Computed values

[r²SCAN+rVV10 with HSE06 band edges] BaCaTe4 (space group P4/nbm), O on Te's site, in the growth that favours it most (remark: further charges may be stable): formation energy with Fermi level at valence band top (charge -2) = 2.13 eV
[DFT-r2SCAN] Hf5Fe4Zn (space group #123): nearest neighbours (Hf–Fe) = 2.69 Å, nearest neighbours (Hf–Zn) = 2.85 Å
[DFT (LDA)] rock-salt CaO (space group Fm-3m), -0.8% biaxial strain in the (111) plane: volume = 13 Å³ per atom [observed: unstrained CaO (Fm-3m): volume 13.95 Å³/atom (298 K, diffraction)]
[r²SCAN+rVV10] CaSbTe2F (space group #129): permittivity at 633 nm (ε1) = -0.70, permittivity at 633 nm (ε2) = 7.8
[r²SCAN with HSE06 band edges] high-temperature BaSiO3, barium vacancy (V(Ba)) (remark: further charges may be stable): transition level above valence band (-1/-2) = 1.95 eV, transition level below conduction band (-1/-2) = 4.43 eV
[DFT-r2SCAN] Ti2VCo (space group #225): unscreened plasma energy of free electrons = 3.51 eV, lowest plasmon = 9.38 eV, sunlight absorbed by an opaque piece = 46 %, daylight through a 10 nm film = 15 %, mean interband ε2 from 800 to 2500 nm = 22
[WC] LaGa3Al2 (space group #164): density of states within about 0.2 eV of the Fermi level = 0.296 states/eV per atom
[BEEF-vdW] AuCoO2 (space group #194), zinc dopant on a cobalt site (Zn(Co)), 1 in 8 (remark: doubtful: the moment doesn't fit the electron count, so bands are partly filled on this k-mesh): theoretical gap between filled and empty levels = 0.000 eV
[r²SCAN with HSE06 band edges] Zn2Ti3O8 (space group P4332), Nb on Ti's site (remark: further charges may be stable): transition level above valence band (+1/0) = 4.04 eV
[DFT-r2SCAN] AgBi2RuO8 (space group #65): mean Bader basin volume (Ag) = 14.6 Å³, mean Bader basin volume (Bi) = 14.3 Å³, mean Bader basin volume (Ru) = 10.1 Å³, mean Bader basin volume (O) = 12.9 Å³
[DFT-r2SCAN] ZrCr2Al4 (space group #139): largest spin moment within a sphere = 2.79 μB
[r²SCAN+rVV10] orthorhombic Mg2SiO4 (010) on top of cubic Sc2O3 (100): work of separation = 2.39 J/m², shortest distance across = 1.93 Å, interface dipole = 0.563 eV
[DFT-r2SCAN] a-Si0.69B0.16Ba0.08Ca0.07Ox (remark: a learned potential made the glass): static dielectric constant = 4.939
[r²SCAN+rVV10] Rb2CuCl3 (space group #62): bulk over shear modulus = 2.07, longitudinal sound speed = 3.38 km/s, transverse sound speed = 1.83 km/s, mean sound speed = 2.04 km/s, Debye temperature = 201 K, minimum lattice thermal conductivity = 0.43 W/(m K)
[DFT-PBEsol] Ga6Sb3Se2S (space group #12): density of states within about 0.4 eV of the Fermi level = 0.379 states/eV per atom, highest zone-centre vibration of the computed cell = 174.6 cm⁻¹
[r²SCAN+rVV10 and r²SCAN] Mg5TeSe4 (space group P3m1): electron Frohlich coupling = 0.719, electron polaron binding = 29 meV, electron polaron mass = 0.26 m_e
[r²SCAN+rVV10] CrZr3S8 (space group #166), at 600 K: frequency below which heat is carried in 100 nm grains (50%) = 39 cm-1, frequency below which heat is carried in 100 nm grains (90%) = 112 cm-1
[DFT-PBEsol] TmFe4B (space group #191): plasma energy (carriers by spin, majority) = 2.8 eV, states at Fermi level (carriers by spin, majority) = 0.32 per eV per atom, electron phonon coupling lambda (carriers by spin, majority) = 0.23, transport electron phonon coupling (carriers by spin, majority) = 0.26, plasma energy (carriers by spin, minority) = 1.9 eV, states at Fermi level (carriers by spin, minority) = 0.48 per eV per atom
[r²SCAN with HSE06's shift] a-Ge–Sb–Se (22 at.% Ge, 6 at.% Sb and 72 at.% Se) (remark: a learned potential made the glass): refractive index at 1550 nm = 2.559
[DFT-PBEsol] BaRuPF (space group P4/nmm), (100) surface, 10.2 Å film: surface energy = 1.2 J/m²
[DFT-r2SCAN] Co(100) (space group #225), top layer Co, then Co: surface energy = 2.5 J/m² [observed: Co (Fm-3m): mean surface energy 1.95 J/m² (solid at melting point)]
[DFT-r2SCAN] Sc2Y2GaSb5 (space group R-3m): formation energy = -0.9 eV per atom
[vdW-DF2] Hf2O (space group P-3m1), on the lattice of Ti2O: theoretical band gap = 0.0 eV
[HSE06 + spin-orbit coupling] double perovskite Ba2ZnWO6, negative charge carriers (e⁻): highest power factor over relaxation time (300 K) = 17 ×10¹⁰ W/(m K² s), highest power factor over relaxation time (600 K) = 34 ×10¹⁰ W/(m K² s), highest power factor over relaxation time (900 K) = 38 ×10¹⁰ W/(m K² s)